formula  symmetry  case  theory  remark  result  observed
TlTaO3  P-31c, #163  -  r2SCAN+rVV10  -  calculated least direct gap with spin-orbit coupling 3.03 eV  -
P4/mmm SrNb4O6(001) on Im-3m Fe(100)  -  -  r2SCAN+rVV10  -  work of separation 2.46 J/m²; shortest distance across 2.02 Å; contact potential -1.02 eV  -
K2Ce(NO3)6  P21/c, #14  -  r2SCAN meta-GGA  -  mean Bader basin volume (K) 20.9 Å³; mean Bader basin volume (Ce) 14.8 Å³; mean Bader basin volume (N) 5.5 Å³; mean Bader basin volume (O) 14.5 Å³  -
Ba8Al10O5(BO3)12  P-1, #2  -  r2SCAN meta-GGA  -  electron Frohlich coupling 3.21; electron polaron binding 166 meV; electron polaron mass 1.1 m_e; mean longitudinal polar phonon 50 meV  -
Ga3Al3P4Sb2  Cm  neutral Ga interstitial, 36-atom cell, from the pure elements  DFT (PBEsol)  -  formation energy 2.41 eV  -
SrLa2Se4  I-42d, #122  electrons in the conduction band  r2SCAN+SOC  -  Seebeck coefficient at 900 K (doping 1e+18 per cm³) -754 μV/K; Seebeck coefficient at 900 K (doping 1e+19 per cm³) -557 μV/K; Seebeck coefficient at 900 K (doping 1e+20 per cm³) -362 μV/K; Seebeck coefficient at 900 K (doping 1e+21 per cm³) -185 μV/K  -
Zn2SnSe4  I-4  -  r2SCAN meta-GGA  without LO-TO splitting  highest zone-center phonon 242 cm⁻¹  -
CuNiBi2In8  I4/mmm, #139  -  WC  -  calculated band gap 0.00 eV  -
Er3Ni6Al2  Im-3m, #229  -  r2SCAN meta-GGA  -  unscreened plasma energy of free electrons 2.38 eV; lowest plasmon 14.11 eV; plasmonic quality −ε1/ε2 at 633 nm 0.32; sunlight absorbed by an opaque piece 39 %; daylight through a 10 nm film 21 %; mean interband ε2 from 800 to 2500 nm 45  -
B1 LiH  -  zinc substitutional on lithium (Zn_Li)  HSE06 hybrid DFT  further charges may be stable  transition level above valence band (+1/-1) 3.89 eV; transition level below conduction band (+1/-1) 0.08 eV  -
SnBSe3  P1, #1  -  r2SCAN+rVV10 and r2SCAN  -  electron Frohlich coupling 1.70; electron polaron binding 25 meV; electron polaron mass 0.91 m_e; hole Frohlich coupling 1.83; hole polaron binding 27 meV; hole polaron mass 0.95 m_e  -
AgGaTe2  P-4m2, #115  -  r2SCAN+SOC  -  r2SCAN gap with the coupling 0.00 eV  AgGaTe2 (I-42d): band gap = 1.32 eV
La4Bi2O9  P1, #1  calculated at 300 K  r2SCAN meta-GGA  -  frequency below which heat is carried in 100 nm grains (50%) 35 cm-1; frequency below which heat is carried in 100 nm grains (90%) 219 cm-1  -
TiNb2Mo3  Cmmm, #65  -  PET-OMat-S (machine-learned potential)  -  formation energy -0.06 eV per atom  -
Hg3CdS4  I-42m  S on Hg's site, site 2a at 0 0 0  HSE06 hybrid DFT  further charges may be stable  transition level above valence band (+4/+3) 0.01 eV; transition level below conduction band (+4/+3) 0.81 eV; transition level above valence band (+3/+2) 0.14 eV; transition level below conduction band (+3/+2) 0.68 eV; transition level above valence band (+2/+1) 0.15 eV; transition level below conduction band (+2/+1) 0.67 eV  -
AgTeS2O8  C2/m, #12  -  r2SCAN+rVV10  -  sizes of spin moments (with spin-orbit coupling, Te) 0.24 μB  -
Ag3PtCl8  C222  -  r2SCAN+rVV10  -  magnetisation 0.010 T; spin polarisation at Fermi level -61 %  -
PdAuF4  C2/c, #15  -  r2SCAN meta-GGA  -  mean Bader basin volume (Pd) 13.3 Å³; mean Bader basin volume (Au) 21.4 Å³; mean Bader basin volume (F) 14.6 Å³  -
PtIr2Te6  C2/m, #12  -  r2SCAN+rVV10  -  calculated band gap 0.00 eV  -
amorphous Zr0.6Hf0.4O1.22N0.52 on GaN  -  -  r2SCAN with hybrid band edges  a learned potential made the glass; this method failed a lab check: barrier for electrons  electron barrier 0.737 eV  -
Ni2PdSb6  P-31m, #162  -  r2SCAN meta-GGA  -  electron phonon coupling lambda 0.24; three lowest branches share of lambda 27 %; superconducting temperature 0.00 K; superconducting temperature anisotropic 0.00 K; Sommerfeld coefficient with phonon enhancement 9.6 mJ/(K² mol of formula units); states of both spins at Fermi level 0.36 per eV per atom  -
Ti2Ge  I4/mmm, #139  -  rVV10  -  density of states within about 0.2 eV of the Fermi level 0.978 states/eV per atom  -
scheelite-type LuVO4  I41/a  interstitial V  r2SCAN with HSE06 band edges  -  emission width at 300 K (hole capture at charge +2) 0.51 eV  -
Hf2Cr3Mn  R-3m, #166  -  HSE06 hybrid DFT  -  calculated band gap 0.00 eV  -
Fr3WH7  Fmm2, #42  -  r2SCAN meta-GGA  -  field gradient Vzz (W) 19.1 ×10²¹ V/m²; field gradient's asymmetry (W) 0.10  -
SrSn3O4  P-62c, #190  -  r2SCAN meta-GGA  -  formation energy -1.83 eV per atom  -
Ni2Ge  P-62m, #189  -  PET-OMat-S (machine-learned potential)  -  formation energy -0.30 eV per atom  Ni2Ge (Pnma): formation enthalpy = -110.1 kJ/mol
LiPtGa2  Fm-3m, #225  -  r2SCAN meta-GGA  -  mean Bader basin volume (Li) 3.2 Å³; mean Bader basin volume (Pt) 24.0 Å³; mean Bader basin volume (Ga) 14.8 Å³  -
Heusler TmAu2In  Fm-3m, #225  -  r2SCAN meta-GGA  -  interband ε2 (3 eV) 5.2; interband ε2 (5 eV) 6.9  -
Ca5Sb2  C2/c, #15  -  r2SCAN+rVV10  -  nearest neighbours (Ca–Sb) 3.13 Å  -
Ge21As18Se61 glass  -  -  r2SCAN with HSE06's shift  a learned potential made the glass  refractive index at 1550 nm 2.609  -
Y2TiIr3Si4  P-4m2, #115  -  r2SCAN meta-GGA  -  bulk modulus 168 GPa  -